DFT (r2SCAN) predicts that SmMgIn (#189) has a ΔE_hull of 0.0 meV per atom, a total DOS at the Fermi energy of 0.13 per eV per atom, a Sommerfeld constant without mass enhancement of 0.90 mJ/(mol K²) and a density ρ of 6.08 g cm⁻³.
DFT (r2SCAN) gives Cu12Al3Ge (#123) a ΔE_hull of 20 meV per atom, a cohesive energy of 3.97 eV per atom, a total DOS at the Fermi energy of 0.28 per eV per atom, a Sommerfeld constant without mass enhancement of 10.6 mJ/(mol K²) and a density ρ of 7.83 g cm⁻³.
DFT (r2SCAN) predicts that MgInGa2 (#63) has a ΔE_hull of 102 meV per atom, a cohesive energy of 2.46 eV per atom, a total DOS at the Fermi energy of 0.36 per eV per atom, a Sommerfeld constant without mass enhancement of 3.44 mJ/(mol K²) and a density ρ of 5.50 g cm⁻³.
r2SCAN+U gives La3CdFe4O12 (#6) a ΔE_hull of 23 meV per atom, a total DOS at the Fermi energy of 0.12 per eV per atom, a Sommerfeld constant without mass enhancement of 5.8 mJ/(mol K²) and a density ρ of 6.63 g cm⁻³.
DFT (r2SCAN) gives ScHf2Al2 (#127) a ΔE_hull of 85 meV per atom, a cohesive energy of 5.13 eV per atom, a total DOS at the Fermi energy of 0.88 per eV per atom, a Sommerfeld constant without mass enhancement of 10.35 mJ/(mol K²), a density ρ of 7.53 g cm⁻³ and a heat of formation with spin-orbit effects included of -0.343 eV per atom.
DFT (r2SCAN) predicts that Ru2AuGa3 (#123) has a ΔE_hull of 58 meV per atom, a cohesive energy of 4.36 eV per atom, a total DOS at the Fermi energy of 0.26 per eV per atom, a Sommerfeld constant without mass enhancement of 3.66 mJ/(mol K²), a density ρ of 11.68 g cm⁻³ and a heat of formation with spin-orbit effects included of -0.276 eV per atom.
DFT (r2SCAN) predicts that La4Mg5Ge6 (#36) has a ΔE_hull of 0.0 meV per atom, a cohesive energy of 3.92 eV per atom, a total DOS at the Fermi energy of 0.08 per eV per atom, a Sommerfeld constant without mass enhancement of 3.0 mJ/(mol K²) and a density ρ of 4.99 g cm⁻³.
DFT (r2SCAN) predicts that TiAl3-type HfGa3 has a ΔE_hull of 0.0 meV per atom, a cohesive energy of 4.13 eV per atom, a total DOS at the Fermi energy of 0.24 per eV per atom, a Sommerfeld constant without mass enhancement of 2.24 mJ/(mol K²), a density ρ of 9.59 g cm⁻³ and a heat of formation with spin-orbit effects included of -0.412 eV per atom. Experiment gives it a formation enthalpy of -169 kJ/mol (by direct synthesis calorimetry).
DFT (r2SCAN) predicts that Ti2PdPt (#65) has a ΔE_hull of 24 meV per atom, a cohesive energy of 5.57 eV per atom, a total DOS at the Fermi energy of 0.70 per eV per atom, a Sommerfeld constant without mass enhancement of 6.60 mJ/(mol K²), a density ρ of 10.71 g cm⁻³ and a heat of formation with spin-orbit effects included of -0.775 eV per atom.
DFT (r2SCAN) gives Hf3VPd12 (#123) a ΔE_hull of 0.0 meV per atom, a cohesive energy of 5.29 eV per atom, a total DOS at the Fermi energy of 0.18 per eV per atom, a Sommerfeld constant without mass enhancement of 6.7 mJ/(mol K²), a density ρ of 12.46 g cm⁻³ and a heat of formation with spin-orbit effects included of -0.729 eV per atom.
r2SCAN+rVV10 predicts that Hg2TcO4 (#121) has a ΔE_hull of 72 meV per atom, a cohesive energy of 3.79 eV per atom, a total DOS at the Fermi energy of 0.11 per eV per atom, a Sommerfeld constant without mass enhancement of 1.89 mJ/(mol K²), a density ρ of 8.16 g cm⁻³ and a heat of formation with spin-orbit effects included of -0.991 eV per atom.
DFT (r2SCAN) gives ScPd4Sn (#12) a ΔE_hull of 49 meV per atom, a cohesive energy of 4.66 eV per atom, a total DOS at the Fermi energy of 0.48 per eV per atom, a Sommerfeld constant without mass enhancement of 6.78 mJ/(mol K²), a density ρ of 9.88 g cm⁻³ and a heat of formation with spin-orbit effects included of -0.704 eV per atom.